First-principles data

When Ru1 Ti1 Zr2 (I4/mmm) is calculated with DFT (PBEsol), the density of electronic states g(E) within roughly 0.2 eV on either side of the Fermi level is 0.971 states/eV per atom, the Hill shear modulus is 63.41 GPa, the polycrystalline Young's modulus (Hill) is 164.6 GPa, the second-order elastic constant C11 is 217.4 GPa, the second-order elastic constant C12 is 125.8 GPa and the second-order elastic constant C13 is 91.01 GPa. When Al1 In1 O6 W1 (P312) is calculated with r2SCAN meta-GGA, the wavenumber of the lowest-lying optical phonon at the Brillouin zone centre (negative if imaginary) is 113.3 1/cm, the mean high-frequency relative permittivity is 5.246, the mean long-wavelength refractive index is 2.290 and the optical anisotropy Δn (ne − no) is 0.145. We ran r2SCAN meta-GGA on chalcopyrite InGaP2 (I-42d) (remark: signs depend on the cell's orientation) and found that its Pockels coefficient r63 is -2.02 pm/V and its Pockels coefficient r41 is -1.97 pm/V. When free carriers (electrons) in O4 Rh1 Sb1 (I4₁md) is calculated with r2SCAN+SOC (remark: The undoped crystal's own electrons and holes change the coefficient by 10 μV/K or more up to 10¹⁹ per cm³ at 900 K, and the second set's often at heavier doping and lower temperature too. Those values hang on the gap, and on giving electrons and holes the same relaxation time. r2SCAN usually makes a gap too narrow. HSE06 gives these bands a gap of 1.98 eV), the maximum power factor divided by relaxation time at 300 K is 6.8 ×10¹⁰ W/(m K² s), the maximum power factor divided by relaxation time at 600 K is 24 ×10¹⁰ W/(m K² s) and the maximum power factor divided by relaxation time at 900 K is 40 ×10¹⁰ W/(m K² s). We ran the study of doping limits (r2SCAN, against HSE06's band edges) on pyrochlore yttrium hafnate and found that its CBM energy minus n-type Fermi-level pinning energy is 0.64 eV. We ran DFT-LDA on Ag3 F7 Ti1 (Cm) (remark: doubtful) and found that its mh* (harmonic average over directions) is 3.839 m_0. When La2 S2 Te1 (P-3m1) is calculated with r2SCAN and r2SCAN+rVV10, the electronic part of the relative permittivity (εel) is 6.73, the ionic contribution to the dielectric constant is 8.09, the optical refractive index is 2.59, the optical anisotropy Δn is 0.007, the electronic zero-frequency reflectivity R(0) is 0.197 and the electronic polarizability is 23.6 Å³ per formula unit. When CdO (F-43m) is calculated with HSE06 hybrid DFT, the calculated Eg (direct) is 0.99 eV, the calculated Eg (with SOC) is 0.97 eV and the calculated smallest direct gap including spin–orbit coupling (SOC) is 0.97 eV. Experiment gives CdO (Fm-3m) a smallest direct gap of 2.3 eV (approximate) and a band gap of 0.84 eV (100 K, thermoreflectance).